Simulation summary

Within HSE06 hybrid DFT, ScCsSe₂ in C2/c is found to have a computed direct band gap of 3.089 eV.
Experiment gives unstrained CaF2 (Fm-3m) a smallest direct gap of 12.1 eV (far-UV reflectance). cubic CaF₂ (under biaxial strain of +2% in the (110) plane) was studied in r2SCAN+D3(BJ), where its computed direct band gap equals 8.144 eV.
C₂₈H₂₀N₂O₂S₂ in P2₁/c (external pressure of 1.5 GPa) was studied in HSE06+D3(BJ), where its computed direct band gap equals 1.895 eV.
La₂NOCl in P3m1 was studied in HSE06 hybrid DFT, where its computed direct band gap equals 3.562 eV.
Experiment gives unstrained Ti2BiNaO6 (alloy, R3c) a band gap of 3.26 eV (diffuse reflectance). Within sX-LDA, Ti₂BiNaO₆ in Imm2 (in the NaBiHf₂O₆ lattice) is found to have a computed direct band gap of 4.256 eV.
LiVSe2 in R3m (+0.75% biaxial strain in the (0001) plane) was studied in HSE06 hybrid DFT, where its computed direct band gap equals 0.804 eV, its hole effective mass (harmonic mean over directions) equals 1.180 m_0, its total energy per atom referenced to zero strain equals 1.076 meV per atom and its mean in-plane stress σ∥ (positive = tensile) equals 1.378 GPa.
TiSSe in I2₁2₁2₁ ([010] axis strained uniaxially by +1%) was studied in GW (G₀W₀@PBE), where its computed direct band gap equals 2.651 eV.
Within HSE06 hybrid DFT, ZrCaO₃ in R3c is found to have a computed direct band gap of 6.152 eV.
Within HSE06 hybrid DFT, AlLiSi₂O₆ in C222 is found to have a computed direct band gap of 7.195 eV.
ordered Si₀.₅Ge₀.₅ in Cm was studied in r2SCAN meta-GGA, where its computed direct band gap equals 0.579 eV.
CsRbBi2S4 in C2 was studied in HSE06 hybrid DFT, where its computed direct band gap equals 2.721 eV.
Within B3LYP, Ga₄CdSb₄Se in Cm is found to have a computed direct band gap of 0.915 eV.